Sr2ZnO2Cl2 in I4/mmm was studied in DFT-r2SCAN, where its donor level depth EC − ED (hydrogenic model) equals 68.78 meV, its orbit radius of a donor electron in the hydrogenic model equals 9.6 Å and its ε_static (point-charge screening) equals 11.1. Within a learned potential, harmonic, on a structure that the potential relaxed and DFT didn't, rhenium oxytrichloride (ReOCl3) in C2/m is found to have a minimum optical mode frequency at Γ from a machine-learning force field (MLFF, imaginary modes negative) of 51 cm^-1, an ω_max(Γ) (MLIP, no LO-TO splitting) of 695 cm^-1, a lowest phonon frequency at cell-doubling wavevectors from a machine-learning potential (negative if imaginary) of 18 cm^-1, a largest imaginary phonon frequency from a machine-learning potential (given as negative, 0 if none) of 0 cm^-1, a MLIP maximum phonon frequency of 718 cm^-1 and a ⟨ωph⟩ (ML potential) of 245 cm^-1. Within PBEsol, harmonic, ZnYCsTe3 in Cmcm (element: Cs) is found to have a softest optical mode frequency at q = 0 in GGA-PBEsol (negative if unstable) of 25 cm^-1, a GGA-PBEsol frequency of the top Gamma-point phonon excluding the LO shift of 195 cm^-1, a lowest phonon frequency at cell-doubling q-points (PBEsol, negative if imaginary) of 11 cm^-1, a most negative imaginary-mode wavenumber calculated with the PBEsol functional (0 if none) of 0 cm^-1, an ω_max (PBEsol phonons) of 202 cm^-1 and a centroid of the PBEsol phonon density of states of 98 cm^-1. Within DFT-PBEsol, Ni4Ho3CaB16 in I4mm is found to have an incompressibility of 193 GPa. When ZnSe (F-43m) at ambient pressure is measured, the volume is 22.55 Å³/atom (diffraction). Within PBE+D3(BJ), cubic zinc(II) selenide (pressure: 1.5 GPa) is found to have an atomic volume of 22.4 Å³ per atom. Within DFT-r2SCAN, K2CmF6 in Immm is found to have a crystallographic density Dx of 4.85 g/cm³, a decomposition energy (negative if stable) of -47 meV per atom and an atomisation energy per atom of 4.57 eV/atom. D022 vanadium trialuminide (+3% (001) biaxial strain) was studied in DFT-r2SCAN, where its out-of-plane strain ε⊥ for the (001) orientation equals -1.141 %. InAuTm in P-62m was studied in DFT-PBE, where its crystallographic density Dx equals 11.79 g/cm³, its decomposition energy (negative if stable) equals -43 meV per atom and its DOS at EF equals 0.35 per eV per atom. PdCaSr in Pnma was studied in DFT-r2SCAN, where its crystallographic density Dx equals 4.35 g/cm³, its decomposition energy (negative if stable) equals 14 meV per atom, its atomisation energy per atom equals 3.15 eV/atom and its DOS at EF equals 0.41 per eV per atom. SnCrRb2Cl6 in I4/m was studied in r2SCAN+U+rVV10, where its magnetic moment equals 0.00 μB/atom. Within r2SCAN+U, MoRb2F6 in Cmc21 is found to have a crystallographic density Dx of 4.07 g/cm³ and a decomposition energy (negative if stable) of 10 meV per atom. Within DFT-PBEsol, Li2Rh in P6/mmm is found to have an atomic volume of 13.0 Å³ per atom. Within DFT-r2SCAN, Cs3Li2In3Br12 in Pm is found to have a crystallographic density Dx of 4.40 g/cm³, a decomposition energy (negative if stable) of 28 meV per atom and an atomisation energy per atom of 2.89 eV/atom. Within GFN1-xTB (tight binding), zinc-blende gallium(III) phosphide (-1.2% (001) biaxial strain) is found to have an energy relative to the unstrained structure of 2.211 meV per atom and an average of the two in-plane principal stresses (tension taken as positive) of -1.344 GPa. AgHgGaSe3 in Cc was studied in r2SCAN+rVV10, averaged at 300 K, where its ⟨mh*⟩ equals 0.99 m₀. Within DFT-PBEsol, CaSr2 in P-3m1 is found to have a formation energy from the elements of 0.02 eV/atom. Measurements on SrCN2 (phase not stated) find a formation enthalpy of -72.5 kcal/mol (298 K). β-strontium cyanamide was studied in r2SCAN+rVV10, where its formation energy from the elements equals -1.01 eV/atom. NbBiBa2O6 in R-3 was studied in r2SCAN+rVV10, where its lowest Γ-point optical vibrational wavenumber equals 24 cm^-1 and its highest phonon frequency at Γ with the non-analytical term correction equals 761 cm^-1. ReGaBi2O8 in Amm2 was studied in DFT-r2SCAN, where its crystallographic density Dx equals 6.89 g/cm³, its decomposition energy (negative if stable) equals 70 meV per atom and its atomisation energy per atom equals 4.74 eV/atom. Within DFT-r2SCAN, La5Sb2As2Te in P63/mmc is found to have a crystallographic density Dx of 6.12 g/cm³, an atomisation energy per atom of 5.00 eV/atom and a DOS at EF of 0.32 per eV per atom. Within r2SCAN+rVV10, RbNaBi2 in P4/mmm is found to have a smallest principal plasma frequency ħω_p of 1.60 eV, a total solar absorptance of a smooth, flat surface of 30 %, a −ε′/ε″ (555 nm) of 5.52, a reflectance R at λ = 555 nm of 71 % and a 555 nm reflectivity contrast between light polarizations of 73 points. SnMnTc2 in Fm-3m was studied in DFT-r2SCAN, where its largest site-resolved magnetic moment equals 3.38 μ_B, its saturation magnetisation μ_0M_s equals 0.24 T, its absolute spin polarisation at the Fermi level equals 79 % and its min(E_non-FM) − EFM equals 6 meV per magnetic atom. Within a test of r2SCAN+U's magnetic order (no splitting calculated), manganese metagermanate (MnGeO3) in Pmma is found to have an average altermagnetic spin splitting (HSE06) of 0.000 eV. When Hf0.5Ti0.5O2 (orthorhombic, Pbcn) is measured, the optical gap is 3.42 eV (film, as deposited, indirect allowed transition, XPS Hf:Ti 0.48:0.52, optical absorption). Within DFT (LDA), a neutral native hafnium interstitial (Hf_i) in ordered Hf0.5Ti0.5O2 in Pmc21 (24 atoms/cell) is found to have a calculated largest gap near EF of 3.251 eV and a calculated HOMO-LUMO energy gap ΔEHL of 0.036 eV.